[r2SCAN+rVV10] TaGe2 (Fddd, orthorhombic): volume per atom = 16.0 Å^3/atom; vs observed: TaGe2 (P6222): volume 15.79 Å³/atom (diffraction)
[r2SCAN+rVV10] ZnBe3Se4 (I-42m): volume per atom = 18.4 Å^3/atom
[GAM] ordered V8Al0.5In0.5 (C2/m, monoclinic): volume per atom = 14.1 Å^3/atom
[HSE06 hybrid DFT] RhCu2Al (F-43m, cubic): volume per atom = 12.7 Å^3/atom
[PET-OMAD-S (machine-learned potential)] YFeGa (P4/nmm, tetragonal), (110)-plane biaxial strain: -1%: volume per atom = 18.0 Å^3/atom
[PET-OMat-S+D3(BJ) (machine-learned potential)] GaS (R-3m), -1% uniaxial strain along [0001]: volume per atom = 21.3 Å^3/atom; vs observed: unstrained GaS (P63/mmc): volume 21.57 Å³/atom (diffraction)
[r2SCAN meta-GGA] HfNbAl4 (F-43m, cubic): volume per atom = 16.4 Å^3/atom
[r2SCAN meta-GGA] MoSbF6 (R-3, rhombohedral): volume per atom = 15.5 Å^3/atom
[HSE06 hybrid DFT] Ga3Al2AsSb4 (R3m, rhombohedral): volume per atom = 27.9 Å^3/atom
[r2SCAN meta-GGA] ScMgZrRu (P4mm, tetragonal): volume per atom = 20.0 Å^3/atom
[r2SCAN meta-GGA] LaScC (Pmmn, orthorhombic): volume per atom = 23.3 Å^3/atom
[r2SCAN+rVV10] VS2 (P63/mmc): volume per atom = 17.5 Å^3/atom